DFT results

Formula & Symmetry & Case & Functional & V/N [Å³ per atom] & lab value \\
\hline
cubic KTO & - & at p = 20 GPa & PET-OMat-S (machine-learned potential) & 12.0 & KTaO3 (Pm-3m) at ambient pressure: volume = 12.69 Å³/atom (298 K, diffraction) \\
B$_2$Ba$_2$CaO$_6$ & R$\bar{3}$m & - & r2SCAN meta-GGA & 13.8 & B2Ba2CaO6 (C2/m): volume = 13.76 Å³/atom (diffraction) \\
BeNbNi & Pnma & treated as non-magnetic & r2SCAN meta-GGA & 11.9 & - \\
SrMnTc2O6 & P42/nmc & - & r2SCAN+U & 11.6 & - \\